First-principles data

rock-salt InN [Fm-3m] | PBEsol | volume per atom: 12.5 Å³ per atom; vs measured: InN (P63mc): volume 15.39 Å³/atom (diffraction)
calcite-type BInO3 [R-3c], substitutional beryllium on the boron site (Be(B)) | r2SCAN with HSE06 band edges (remark: further charges may be stable) | luminescence band width at 300 K for capture of an electron by the defect with charge 0: 0.70 eV
Ca3Au4Zn2Sn2 [P-3m1] | r²SCAN | volume per atom: 23.2 Å³ per atom
sulvanite Cu3NbS4 [P-43m] | r²SCAN | second-order elastic constant C11: 100 GPa | second-order elastic constant C12: 14.6 GPa | second-order elastic constant C44: 20.3 GPa
H4KMgNa [Cmcm] | r²SCAN | average volume of potassium atoms by Bader partitioning: 20.2 Å³ | average volume of sodium atoms by Bader partitioning: 10.7 Å³ | average volume of magnesium atoms by Bader partitioning: 5.8 Å³ | average volume of hydrogen atoms by Bader partitioning: 15.2 Å³
Ag3Ca2Ga4Mg [P-4m2] | r²SCAN | unscreened intraband plasma energy: 6.25 eV | smallest principal Drude plasma energy ħω_p: 5.44 eV | lowest-energy plasmon: 11.83 eV | −ε_1/ε_2 at 633 nm: 2.0 | solar absorptance of an opaque sample: 25 % | visible light transmittance of a 10 nm film: 47 %
GaSiSr [Pmmm] | MACE-MPA-0 (machine-learned potential) | Voigt–Reuss–Hill shear modulus: 36.75 GPa | E_VRH: 89.23 GPa | Poisson's ratio from the Hill-averaged bulk and shear moduli: 0.214 | polycrystalline longitudinal sound velocity: 4.865 km s⁻¹ | transverse elastic wave velocity in the polycrystal: 2.934 km s⁻¹ | θ_D^el: 334.6 K
Li2O4U [I4/mmm] | HSE06 | cell parameter a: 4.343 Å | cell parameter along the c axis: 10.21 Å | density: 5.450 g/cc | average distance from each atom to its closest neighbor: 1.926 Å
GaPdPtTi [F-43m] | r²SCAN | DOS at the Fermi level (SOC included): 0.71 per eV per atom
GeLa8P3Te4 [R-3m], substitutional iodine on the tellurium site (I(Te)) (site 1 of 2), 1 in 8 | HSE06 (remark: doubtful: it includes the strain energy of another functional's geometry) | ΔE_sub: 0.89 eV
As4Ni3PdY2 [P-4m2] | r²SCAN | Y 4d PDOS at E_F (states/eV/Y atom): 0.33 | Ni 3d PDOS at E_F (states/eV/Ni atom): 0.46 | Pd 4d PDOS at E_F (states/eV/Pd atom): 0.28 | As 4s PDOS at E_F (states/eV/As atom): 0.027 | As 4p PDOS at E_F (states/eV/As atom): 0.25
CaLaNi2 [Amm2] | r²SCAN | unscreened plasma frequency: 3.51 eV | RMS Fermi velocity: 3.86 ×10⁵ m/s | ρ_0λ product: 16.2 ×10⁻¹⁶ Ω m² | smallest principal plasma frequency: 2.90 eV | max. plasma freq.: 3.88 eV | ρ × λ (best axis): 13.8 ×10⁻¹⁶ Ω m²
AsCaNSr2 [Imma] | r2SCAN+rVV10 (remark: has imaginary modes) | most negative phonon frequency: -44 cm^-1 | highest phonon frequency ω_max: 464 cm^-1 | maximum longitudinal phonon frequency at the Gamma point: 446 cm^-1
Br2I4Rb2U [C2/m] | HSE06 | maximum absolute local magnetic moment on U (atomic-sphere integration): 1.95 μB
CGa3N3Si [P3m1] | HSE06 | calculated VBM–CBM gap: 3.46 eV
AlCa4Cu3 [Pmm2] | r²SCAN | heat of formation: -0.12 eV per atom
As2B5P2Sb [Imm2], substitutional gallium on the boron site (Ga(B)) (next to 2 As and 2 Sb), 1 in 25 | PET-OMat-S (machine-learned potential) | ΔE_sub: 1.16 eV
Au3CuLa2 [Pmm2] | r²SCAN | unscreened plasma frequency: 4.54 eV | RMS Fermi velocity: 5.38 ×10⁵ m/s | ρ_0λ product: 13.9 ×10⁻¹⁶ Ω m² | smallest principal plasma frequency: 3.90 eV | max. plasma freq.: 4.89 eV | ρ × λ (best axis): 12.4 ×10⁻¹⁶ Ω m²
CdIr4Si2Sr4Tl [I4mm] | r²SCAN | density: 8.459 g/cc | average distance from each atom to its closest neighbor: 2.711 Å | cell parameter a: 6.169 Å | cell parameter along the c axis: 15.40 Å | ⟨d⟩ from the Tl site to its 4 NNs: 2.789 Å
Be3MgSe4 [P-43m] | PET-OMAD-S (machine-learned potential) | Voigt–Reuss–Hill shear modulus: 34.85 GPa | E_VRH: 89.08 GPa | elastic stiffness constant C11: 101.0 GPa | elastic stiffness constant C12: 49.79 GPa | elastic stiffness constant C44: 42.87 GPa | Poisson's ratio from the Hill-averaged bulk and shear moduli: 0.278
Mg2S4SeZn3 [I-4m2], substitutional fluorine on the sulfur site (F(S)), site 4f at 0 0.5 0.64 | HSE06 | (+/-) CTL above the VBM: 2.86 eV | (+/-) CTL below the CBM: 0.67 eV
Al4Co5Ge [P4/mmm], +1% uniaxial strain along [001] | r²SCAN | lowest zone-center optical phonon frequency (negative if imaginary): 92.24 cm^-1
N3Sc2Ti [P-3m1], on the lattice of Sc2HfN3 | LAK | mean density of states in a window of roughly ±0.2 eV centred on E_F: 0.253 states/eV per atom
Cu2Pd9Sn [P4/mmm] | r²SCAN | Pd 4d PDOS at E_F (states/eV/Pd atom): 0.97 | Cu 3d PDOS at E_F (states/eV/Cu atom): 0.17 | Sn 5s PDOS at E_F (states/eV/Sn atom): 0.14 | Sn 5p PDOS at E_F (states/eV/Sn atom): 0.19
Cu3PS2Se2 [Pmn2_1], p-type carriers | r2SCAN with spin–orbit coupling (remark: The undoped crystal's own electrons and holes change the coefficient by 10 μV/K or more up to 10¹⁹ per cm³ at 900 K, and the second set's often at heavier doping and lower temperature too. Those values hang on the gap, and on giving electrons and holes the same relaxation time. r2SCAN usually makes a gap too narrow. HSE06 gives these bands a gap of 1.56 eV) | S at carrier concentration 1e+18 cm⁻³ and T = 900 K: 110 uV/K | S at carrier concentration 1e+19 cm⁻³ and T = 900 K: 490 uV/K | S at carrier concentration 1e+20 cm⁻³ and T = 900 K: 332 uV/K | S at carrier concentration 1e+21 cm⁻³ and T = 900 K: 158 uV/K
diamond (C), p-type carriers | r2SCAN with spin–orbit coupling | S at carrier concentration 1e+18 cm⁻³ and T = 900 K: 667 uV/K | S at carrier concentration 1e+19 cm⁻³ and T = 900 K: 469 uV/K | S at carrier concentration 1e+20 cm⁻³ and T = 900 K: 274 uV/K | S at carrier concentration 1e+21 cm⁻³ and T = 900 K: 106 uV/K
AgAl3 [P2_1/m] | HSE06 | calculated VBM–CBM gap: 0.00 eV
GeIr3Y4 [Pmm2] | r²SCAN | reflectance at 450 nm: 57 % | reflectance at 550 nm: 56 % | reflectance at 633 nm: 59 % | reflectance at 650 nm: 59 %
Na3YPu2Te6 [C2/m] | r2SCAN+rVV10 | ⟨q_Bader⟩(Na): 0.85 e | ⟨q_Bader⟩(Y): 1.88 e | ⟨q_Bader⟩(Pu): 1.61 e | ⟨q_Bader⟩(Te): -1.28 e
L12 GaNi3, (110) facet, NiGa-terminated, with 2 Ni beneath | r²SCAN | work function Φ: 4.44 eV
Hf2Pt [I4/mmm] | r²SCAN | magnetization M: 0.00 μB per atom
HoAl3(BO3)4 [R32] | r²SCAN | conduction-band effective mass parallel to the ab plane: 6.5 m₀ | electron effective mass along c: 1.4 m₀